## Ag2In2SeS3 (space group C2), biaxially strained by +1.5% in the (001) plane
hybrid DFT (HSE06) results
cell volume per atom: 26 A^3/atom

## BaIrGa (space group P4/nmm)
r2SCAN+rVV10 results
imaginary part of the interband dielectric function at 3 eV: 12
imaginary part of the interband dielectric function at 5 eV: 5.0

## CsTi2Cl7 (space group P2/c)
r2SCAN+U+rVV10 results
T_N: 5.3 K
molecular-field ordering temperature: 24 K
paramagnetic Curie temperature θ_p: 0.28 K
magnon band width: 17 meV
spin-wave velocity along the fastest direction: 4.0 km/s

## sodium nickel fluoride (NaNiF3) (space group Pnma)
r2SCAN+U results
cell volume per atom: 11 A^3/atom
measured: volume = 11.42 Å³/atom (293 K, diffraction)

## La2CrNpS6 (space group P21/c)
DFT (r2SCAN) results
lanthanum 5d occupation number per atom: 1.6
lanthanum 4f occupation number per atom: 0.2
lanthanum 4f band centre (filled states only, valence band top at zero): -2.57 eV
chromium 3d occupation number per atom: 4.7
chromium 3d band centre (filled states only, valence band top at zero): -2.98 eV
neptunium 6d occupation number per atom: 2.0

## Ba2ZnUTe5 (space group Cmc21)
r2SCAN+rVV10 results
net spin moment: 0.0 Bohr magnetons per atom

## amorphous As45Ge15Se40
r2SCAN with HSE06's shift results
remark: a learned potential made the glass; this method failed a lab check: Tauc gap, between like materials
theoretical optical band gap E_g from the Tauc plot: 1.271 eV

## SrZnSn (space group P63/mmc)
PBEsol + spin-orbit coupling results
free-carrier plasma frequency: 1.6 eV
v_F,rms: 0.38 ×10⁶ m/s
Allen–Dynes logarithmically averaged phonon energy: 8.7 meV
Allen–Dynes root-mean-square phonon frequency ω_2: 10 meV
λ⟨ω²⟩: 23 meV²
phonon energy ħω where cumulative λ(ω) reaches λ/2: 8.7 meV

## PdSc6S4 (space group Cmcm)
DFT (r2SCAN) results
ΔE_f: -1.7 eV/atom

## Ta4CoSi (space group I422)
DFT (r2SCAN) results
bulk modulus: 228 GPa

## AgMnBr3 (space group C2/m)
hybrid DFT (HSE06) results
maximum absolute site-projected moment within Mn spheres: 4.56 Bohr magnetons

## CsNiPtGe2 (space group C2)
DFT (r2SCAN) results
ΔE_f: -0.3 eV/atom

## Li2MnCl4 (space group Cmmm)
DFT (PBEsol) results
shear modulus (VRH average): 15.71 GPa
isotropic Young's modulus in the Voigt–Reuss–Hill (VRH) scheme: 39.21 GPa
highest Γ-point phonon frequency of the simulation cell: 345.2 cm-1
largest local spin magnetic moment μ_spin: 4.411 Bohr magnetons
MAE (positive for easy axis): -0.003 meV/atom
magnetocrystalline anisotropy energy density (positive for an easy axis): -0.024 MJ/m³

## NbW3S8 (space group Pmm2)
r2SCAN+rVV10 results
elastic modulus c44: 13.3 GPa
elastic modulus c55: 88.5 GPa
elastic modulus c66: 13.4 GPa

## osarsite (OsAsS) (space group P21/c)
full matrix elements in PBEsol, on HSE06's bands results
μ_h from full matrix elements: 38 cm²/Vs

## KTi3O6 (space group P21/m)
DFT (PBEsol) results
remark: without LO-TO splitting
top zone-centre optical mode: 655 cm-1